When ScCuGa2 (space group Cmcm) is calculated with r2SCAN, the calculated band gap is 0.0 eV. When tantalum dioxide (TaO2) (space group P2_1/c) is calculated with v2-sregTM (remark: doubtful: the gap is so narrow that the bands may be crossed or inverted), the calculated band gap is 0.1 eV. In experiments on TaO2 (P42/mnm), the band gap is 0.3 eV (film, spectroscopic ellipsometry). When cesium silver indium chloride double perovskite (space group Fm-3m) is calculated with DD-r2SCANH with spin-orbit coupling, the calculated band gap is 3.8 eV. When Ba2AlBiO6 (space group Fm-3m) is calculated with LDA (remark: doubtful: the gap is so narrow that the bands may be crossed or inverted), the calculated band gap is 0.1 eV. We ran HSE06 on K3CeSc2S6 (space group C2/m) and found that its calculated band gap is 2.7 eV. We ran r2SCAN0 on Sn2SeSO10 (space group C2) and found that its calculated band gap is 5.3 eV. We ran HSE06 on a (100)-oriented CsCu5Se3 surface (space group Pmma) (film 5.0 angstroms in thickness) and found that its calculated band gap is 1.3 eV. In the lab, bulk CsCu5Se3 (Pmma) shows a band gap of 1.4 eV (optical absorption). When chalcopyrite cadmium tin arsenide is calculated with r2SCAN+rVV10, the calculated band gap is 0.0 eV. When CdSnAs2 (I-42d) is measured, the band gap is 0.26 eV (chalcopyrite, 298 K). We ran HSE06 on Cs2TlNiCl6 (space group P4/mmm) and found that its calculated band gap is 0.2 eV. When TiNbV4 (space group F-43m) is calculated with r2SCAN, the calculated band gap is 0.0 eV. We ran HSE06 on SrMg3GeN4 (space group Cm) and found that its calculated band gap is 2.4 eV. When La5Ru2Ir (space group I4/mcm) is calculated with r2SCAN, the calculated band gap is 0.0 eV. When CrMnFeGe (space group F-43m) is calculated with r2SCAN, the calculated band gap is 0.0 eV. We ran HSE06 on CuZnNiF6 (space group P4_2nm) and found that its calculated band gap is 4.1 eV. We ran HSE06 on Ca4Fe9O17 (space group P1) and found that its calculated band gap is 0.7 eV. We ran HSE06+D3(BJ) on rhombohedral Bi2Se3 (space group R-3m) (+1.2% uniaxial strain along [11-20]) and found that its calculated band gap is 0.5 eV. In experiments on unstrained Bi2Se3 (tetradymite, R-3m), the band gap is 0.27 eV (298 K).